As measured, Y3Al5O12 (Ia-3d) has a highest zone-centre phonon of 857 cm⁻¹ (garnet, powder, 300 K, Raman spectroscopy). When YAG (Y3Al5O12) in Ia-3d is calculated with r²SCAN (remark: without LO-TO splitting), the highest zone-center phonon frequency is 868 cm⁻¹.
We ran r²SCAN on tetragonal YIrAl$_{5}$ intermetallic in P4/mmm and found that its highest phonon energy is 50 meV.
We ran r²SCAN on monoclinic Mn$_{13}$Co$_{2}$ intermetallic in C2/m (remark: doubtful) and found that its density of states within about 0.4 eV of the Fermi level is 0.744 states/eV per atom, its spin polarisation near the Fermi level is -14.93 % and its largest spin moment on one atom is 3.886 μB.
When a (010)-oriented surface of monoclinic Sr$_{8}$RhAu$_{2}$ intermetallic in C2/m (9.6-Å-thick slab) is calculated with HSE06, the work function is 2.42 eV.